crystal, space group, system, method, remark, result, measured
LiBSiO₄, I-4, 5 GPa, PET-OMat-S (machine-learned potential), -, mean lattice thermal conductivity at 300 K 29.23 W/(m K); lattice thermal conductivity across the c axis at 300 K 29.43 W/(m K); lattice thermal conductivity along the c axis at 300 K 28.82 W/(m K); mean lattice thermal conductivity at 300 K with a single isotope of each element 29.92 W/(m K), -
RbBrCl₄, C2/m, -, r2SCAN+rVV10 with independent particles and HSE06's gap, -, electronic permittivity by independent particles 3.71; Abbe number 13.3; spread of the onset of absorption between polarisations 3.77 eV; absorption coefficient at 589 nm 0.00 per μm, -
Bi₄Ti₂SnO₁₂, R3, -, G0W0 with spin-orbit coupling, -, theoretical band gap 4.1 eV, -
NaLuP₂S₆, P-1, -, DFT-HSE06, -, theoretical least direct gap 3.59 eV, -
NaTaS₂, P6₃/mmc, -, DFT-r2SCAN, -, static permittivity 12, -
ordered In₀.₅Ga₀.₅S, Pmn2₁, -, r2SCAN+rVV10, -, net moment 0.0 μB/atom, -
BaMg2Sb2, I4/mmm, -, DFT-HSE06, -, theoretical least direct gap 1.20 eV, -
RbTaF6, P6322, -, DFT-PBE, -, net moment 0.0 μB/atom, -
CdInGaTe4, I-4, -, "at 0 K, r2SCAN+rVV10", -, largest clamped Pockels coefficient r 6.75 pm/V; clamped n³r in the best direction 164.0 pm/V; largest clamped n³r over the permittivity along the field 14.56 pm/V, -
TiO(SO₄), Pnma, -, DFT-HSE06, -, theoretical least direct gap 3.71 eV, -
InGaN2, P3m1, -, DFT-PBE, -, lowest optical phonon at the zone centre (negative if imaginary) 105.7 cm⁻¹, -
zinc-blende InP, F-43m, -, MACE-MPA-0+D3(BJ) (machine-learned potential), -, volume 26 Å³/atom, volume 25.41 Å³/atom (diffraction)
CaY2I6, P312, -, r2SCAN+rVV10, -, net moment 0.0 μB/atom, -
LiBAs2, Pm, no spin, DFT-r2SCAN, -, density 4.14 g/cm³; cohesive energy 3.62 eV/atom, -
Rb₃Cu₃Sb₂, R-3m, -, DFT-HSE06, -, theoretical band gap 1.9 eV, -
Ba₂SrSi₆N₂O₁₂, P3, 6 GPa, GLLB-SC, -, mean electron mass 0.52 m_e, -
SrMg₄Ga₃, P4/mmm, "wavelength: 800, thickness: 10", "PBEsol, from the optical spectrum", -, plasma energy of the free electrons 4.83 eV, -
GaAlN2, R-3m, +1% biaxial strain in the (11-20) plane, PET-OMat-S (machine-learned potential), -, volume 9 Å³/atom, -
Ag2CdGeS4, Pna21, -, a switching path (energies and Berry phases in r2SCAN+rVV10), -, ideal switching field 54.2 MV/cm, -
Ni₂MnTeO₆, R3, -, r2SCAN+U, -, theoretical least direct gap 1.48 eV, -
antifluorite K₂S, -, 3 GPa, DFT-PBEsol, -, lowest optical phonon at the zone centre (negative if imaginary) 149.4 cm⁻¹; mean lattice thermal conductivity at 300 K 7.135 W/(m K); mean lattice thermal conductivity at 300 K with a single isotope of each element 7.194 W/(m K), -
cubic BaF₂, -, 4 GPa, DFT-PBEsol, -, lowest optical phonon at the zone centre (negative if imaginary) 211.2 cm⁻¹; mean lattice thermal conductivity at 300 K 13.94 W/(m K); mean lattice thermal conductivity at 300 K with a single isotope of each element 14.01 W/(m K), "BaF2 (fluorite, Fm-3m) at ambient pressure: thermal conductivity 11.72 W/(m K) (single crystal, 286 K)"
In₄SbN₃, P-43m, -, DFT-PBEsol, -, shear modulus (Hill average) 24.00 GPa; Young's modulus (Hill average) 66.32 GPa; highest zone-centre vibration of the computed cell 422.2 cm⁻¹; energy of mixing from InSb and InN in the F-43m structure 316.8 meV/atom; Poisson's ratio (Hill average) 0.382; Vickers hardness (empirical estimate) 3.624 GPa, -
Sc₃Mn₂P₃, P4/nmm, -, DFT-PBEsol, the magnetic order is undecided, net moment 0.4 μB/atom, -
Ba₂CaUO₆, P2₁/c, temperature: 300, Boltzmann equation in r2SCAN, -, mean lattice thermal conductivity at 300 K by the Boltzmann equation in r2SCAN 1.62 W/(m K), -
Fe₂O(CO₃)₂, P-1, -, DFT-PBE, -, density 2.36 g/cm³; energy above competing phases 47 meV/atom; cohesive energy 5.58 eV/atom, -
MgNi₂H₃, I4/mmm, -, DFT-PBE, -, theoretical band gap 0.0 eV, -
chalcopyrite CuFeS₂, -, -, DFT-r2SCAN, -, density-of-states mass of the electrons 1.83 mₑ; electron mass in the lightest direction 1.30 mₑ; electron mass in the heaviest direction 1.82 mₑ; electrons' distance to the next band at their edge 0.27 eV; density-of-states mass of the holes 1.89 mₑ; hole mass in the lightest direction 0.82 mₑ, -
Yb₂AlTaO₆, P2₁/c, -, DFT-HSE06, -, volume 11 Å³/atom, -
ordered Ta₀.₅Nb₀.₅N, P-6m2, "uniaxial ε_[1-100] = +3.6%, ε⊥ = 0", DFT-PBE, -, theoretical band gap 0.0 eV, -
low quartz (SiO₂), -, (0001) in-plane biaxial strain of +3%, DFT-PBEsol, -, lowest optical phonon at the zone centre (negative if imaginary) 100.3 cm⁻¹, -
Cu, Fm-3m, (001) in-plane biaxial strain of -1.5%, DFT-r2SCAN, -, "resistivity times mean free path, ρλ (in the basal plane) 6.540 10⁻¹⁶ Ω m²; resistivity times mean free path, ρλ (along c) 6.435 10⁻¹⁶ Ω m²; energy relative to the unstrained cell 3.083 meV/atom; mean in-plane stress, positive in tension -2.847 GPa", -